DFT results

| Crystal | Symmetry | Case | Functional | Remark | Result | lab value |
|---|---|---|---|---|---|---|
| CuHg2AsS4 | Cm | - | r²SCAN+rVV10 | - | energy above the convex hull of competing phases 63 meV/atom | - |
| PaAcRa₂O₆ | Fm3̄m | - | DFT-HSE06 | - | computed direct band gap 4.29 eV | - |
| Sn₃Ag | P6̄m2 | - | DFT-r2SCAN | - | DOS near EF (about ±0.2 eV) 0.436 states/eV per atom; ħω_p (directional average) 8.041 eV; bare in-plane plasma frequency ωp,ab 8.636 eV; Drude plasma frequency for light polarized along c 6.694 eV; ρ0λ averaged over transport directions 9.360 10⁻¹⁶ Ω m²; (ρλ)_ab 8.492 10⁻¹⁶ Ω m² | - |
| Ga₂HgMg₆ | P6̄2m | - | DFT-r2SCAN | - | V/N 20 Å^3/atom | - |
| InBa | Cmcm | - | isotropic Eliashberg theory in PBEsol | - | superconducting transition temperature from isotropic Eliashberg theory 0.0 K | - |
| VLiRb₂O₄ | Cmc2₁ | - | DFT-HSE06 | - | computed band gap 5.6 eV | optical gap 3.8 eV (at an unstated temperature, by diffuse reflectance, on a polycrystalline sample) |
| FeNbSi | Pnma | - | r²SCAN, from the optical spectrum | - | conduction-electron plasma energy 2.49 eV | - |
| quartz-type BAsO4 | P3121 | - | diffusion Monte Carlo on cohesion (with LDA's fixed nodes) | - | atomisation energy per atom calculated with diffusion QMC 5.23 eV atom⁻¹ | - |
| PtCOI₂ | P1̄ | - | r²SCAN+rVV10 | - | crystal density 5.51 g/cm3; energy above the convex hull of competing phases 118 meV/atom; cohesive energy of the solid 4.32 eV atom⁻¹ | - |
| alpha-calcium difluoride | - | - | PBE+D3(BJ) | - | computed Eg^dir 7.487 eV | smallest direct gap 11.7 eV (fluorite, single crystal, Γ15-Γ1 interband transition, above exciton peak, reflection spectra) |
| cubic potassium metatantalate | - | pressurized to 20 GPa | DFT-PBE | doubtful | mh* (harmonic average over directions) 1.326 m_e | - |
| VTiP | Pnma | - | DFT-r2SCAN | - | √⟨v_F²⟩ 3.08 10⁵ m/s | - |
| ZrYbO₃ | R3c | - | DD-r²SCANH with spin-orbit coupling | - | computed band gap 1.1 eV | - |
| NaLiPdH4 | Pmmm | - | DFT-HSE06 | - | computed band gap 0.7 eV | - |
| K2NaBN2 | C2/m | - | DFT-HSE06 | - | computed direct band gap 2.96 eV; crystal density 2.27 g/cm3; energy above the convex hull of competing phases 36 meV/atom | - |
| wurtzite SiGe | P6₃mc | - | optB88-vdW | - | bulk modulus B0 72 GPa | - |